DFT results

formula	space group	system	functional	remark	result	observed
SrZn$_2$N$_2$ (strontium zinc nitride)	No. 164	-	DFT-HSE06	-	theoretical smallest direct gap 1.673 eV	band gap 1.6 eV (powder)
Sc$_3$InAlN$_5$ (scandium indium aluminum nitride)	No. 160	-	DFT-HSE06	-	theoretical smallest direct gap 2.842 eV	-
ordered Si$_{0.4375}$Ge$_{0.5625}$	No. 156	+1.6% uniaxial strain along [0001]	DFT-PBEsol	doubtful: the gap is so narrow that the bands may be crossed or inverted	theoretical smallest direct gap 0.292 eV	-
Y3Al3In2N8	P2/m	-	DD-RSH-CAM	-	theoretical smallest direct gap 3.189 eV	-
Ag2HgGeSeTe3	Cm	(010) surface, 13.3 Å film	DFT-HSE06	-	theoretical smallest direct gap 1.210 eV	-
Ga$_3$BP$_4$	No. 115	-	QSGW	-	theoretical smallest direct gap 1.725 eV	-
B$_2$Al$_5$P$_7$	No. 160	-	DFT (LDA)	-	theoretical smallest direct gap 1.175 eV	-
C8H8O2S2	P-1	-	DFT-r2SCAN	-	theoretical smallest direct gap 1.492 eV	-
C4Cl3CoO4Pb	R3	on the lattice of C4Cl3CoO4Sn	HSE06+D3	-	theoretical smallest direct gap 3.560 eV	-
ordered In$_{0.25}$Ga$_{0.75}$Se	No. 8	2D sheet, 2 layers	rVV10	-	theoretical smallest direct gap 0.997 eV	-
Sr$_2$N$_2$Cl(010)	No. 15	8.1 Å film	DFT-HSE06	-	theoretical smallest direct gap 0.800 eV	-
rock salt strontium monoxide	-	+0.5% uniaxial strain along [110]	DD-PBE0	-	theoretical smallest direct gap 5.666 eV	SrO (Fm-3m): smallest direct gap 5.79 eV (at X, at an unstated temperature, by optical measurements, on a single crystal)
ordered ZnS$_{0.5}$Se$_{0.5}$	No. 115	-	DFT-HSE06	-	theoretical smallest direct gap 2.786 eV	-
KNbO3	P4mm	-	DFT-PBEsol	-	theoretical smallest direct gap 2.431 eV	-
Cs2SeF2Cl4	I4/mmm	+1.5% uniaxial strain along [110]	DFT-HSE06	-	theoretical smallest direct gap 3.801 eV	-
Be4IrIn	F-43m	on the lattice of Be4IrAl	CAM-B3LYP	-	theoretical smallest direct gap 3.715 eV	-
magnesite (magnesium carbonate)	-	-	DFT (LDA)	-	theoretical smallest direct gap 5.628 eV	-
LaYAsSb	R3m	(11-20) surface, 4.3 Å film	DFT-HSE06	-	theoretical smallest direct gap 1.517 eV	-
SeBr$_3$	No. 8	at 1 GPa	GLLB-SC	-	theoretical smallest direct gap 2.760 eV	-
InSbSeTe$_2$	No. 160	at 2 GPa	HSE06+D3(BJ)	-	theoretical smallest direct gap 0.392 eV; median photon energy of the optical transitions 2.399 eV	-
In3AlS6	Cm	at 6 GPa	HSE06+D3	doubtful: two programs disagree under rVV10	theoretical smallest direct gap 1.411 eV	-
Ba$_3$NF$_3$(010)	No. 11	10.0 Å film	HISS	-	theoretical smallest direct gap 1.855 eV	-
KInGe$_2$O$_6$(001)	No. 15	5.4 Å film	HISS	-	theoretical smallest direct gap 3.409 eV	-
ordered CsCl$_{0.5}$Br$_{0.5}$	No. 123	-	r2SCANh	-	theoretical smallest direct gap 5.713 eV	-
Mg$_3$CdZn$_4$Se$_8$ (magnesium cadmium zinc selenide)	No. 156	on the lattice of Mg3CdZn4S8	DD-r2SCANH	-	theoretical smallest direct gap 3.097 eV	-
Li$_4$SnSiS$_6$	No. 1	+4.5% uniaxial strain along [100]	DFT-HSE06	-	theoretical smallest direct gap 3.497 eV; median photon energy of the optical transitions 7.886 eV; energy relative to the unstrained structure 6.503 meV per atom; uniaxial stress σ (positive in tension) 2.350 GPa	-
Nb$_4$Fe$_2$NiPtSn$_4$	No. 82	-	TASK	-	theoretical smallest direct gap 1.204 eV	-
post-perovskite magnesium metagermanate	-	+2% biaxial strain in the (100) plane, other dimensions held	DFT-HSE06	-	theoretical smallest direct gap 4.386 eV; median photon energy of the optical transitions 12.35 eV	unstrained MgGeO3 (Pbca): optical gap 5.68 eV (polycrystal, 295 K, diffuse reflectance)
ordered PbSe$_{0.75}$Te$_{0.25}$	No. 160	-	evGW0@r2SCAN	-	theoretical smallest direct gap 1.810 eV	-
YInGaAlN$_4$	No. 6	-	DFT-HSE06	-	theoretical smallest direct gap 2.590 eV	-
Cu2CdGeS2Se2	C2	-	HISS+SOC	-	theoretical smallest direct gap 1.820 eV; harmonic average of the effective mass of holes over crystal directions 0.357 m_0	-
Rb2Se	Fdd2	-	RS-DDH	-	theoretical smallest direct gap 3.713 eV	-